potassium indium bromide (K3In2Br5) (space group I4/mmm), shear strain of +3.38% between the [110] and [001] directions | r2SCAN (remark: without LO-TO splitting) | highest Γ-point phonon frequency 137 cm-1
scandium chromium oxide (Sc3CrO6) (space group R-3) | revPBE (remark: without LO-TO splitting) | highest Γ-point phonon frequency 647 cm-1
diphosphorus trisulfide (space group Pnma) | HSE06+D3(BJ) (remark: without LO-TO splitting) | highest Γ-point phonon frequency 553 cm-1
AlTa4W5 intermetallic (space group P4/mmm) | PET-OMAD-S (machine-learned potential) (remark: without LO-TO splitting) | highest Γ-point phonon frequency 340 cm-1
8H-silicon carbide, +1% (0001) biaxial strain | r2SCAN (remark: without LO-TO splitting) | highest Γ-point phonon frequency 954 cm-1; vs experimental value: unstrained SiC (3-layer polytype, F-43m): highest zone-centre phonon 795 cm⁻¹ (Raman)
Ag8SF6 (space group R-3), +1.5% biaxial strain in the (10-10) plane | PET-MAD-S 1.6 (machine-learned potential) (remark: without LO-TO splitting) | highest Γ-point phonon frequency 349 cm-1
gold tin antimonide (AuSnSb) (space group P3m1), 3 GPa | vdW-DF-cx (remark: without LO-TO splitting) | highest Γ-point phonon frequency 142 cm-1
Pd2Sn3 intermetallic (space group P63/mmc) | PBEsol (remark: without LO-TO splitting) | highest Γ-point phonon frequency 188 cm-1
leonardsenite (MgAlF5·2H2O) | r2SCAN (remark: without LO-TO splitting) | highest Γ-point phonon frequency 3668 cm-1
dibismuth trimolybdenum dodecaoxide (space group P21/c) | HSE06 (remark: without LO-TO splitting) | highest Γ-point phonon frequency 1029 cm-1
wurtzite MgTe (space group P63mc) | HSE06 (remark: without LO-TO splitting) | highest Γ-point phonon frequency 264 cm-1
WTiS2Se2 (space group P-6m2), at the lattice parameters of WNbS2Se2 | rVV10 (remark: without LO-TO splitting) | highest Γ-point phonon frequency 391 cm-1
rubidium manganese chloride (RbMn2Cl5) (space group Cmcm) | r²SCAN+U+rVV10 (remark: without LO-TO splitting) | highest Γ-point phonon frequency 284 cm-1
sodium barium silver bromide (NaBa2AgBr6) (space group R3), 1 GPa | r2SCAN (remark: without LO-TO splitting) | highest Γ-point phonon frequency 191 cm-1
CdHg3S2Te2 (space group R3m) | LDA (remark: without LO-TO splitting) | highest Γ-point phonon frequency 273 cm-1
germanium nitride (space group P31c), (11-20) in-plane biaxial strain of +3.6%, no out-of-plane cell relaxation | r2SCAN (remark: without LO-TO splitting) | highest Γ-point phonon frequency 827 cm-1; vs experimental value: unstrained Ge3N4 (Fd-3m): highest zone-centre phonon 856 cm⁻¹ (powder, Raman spectroscopy)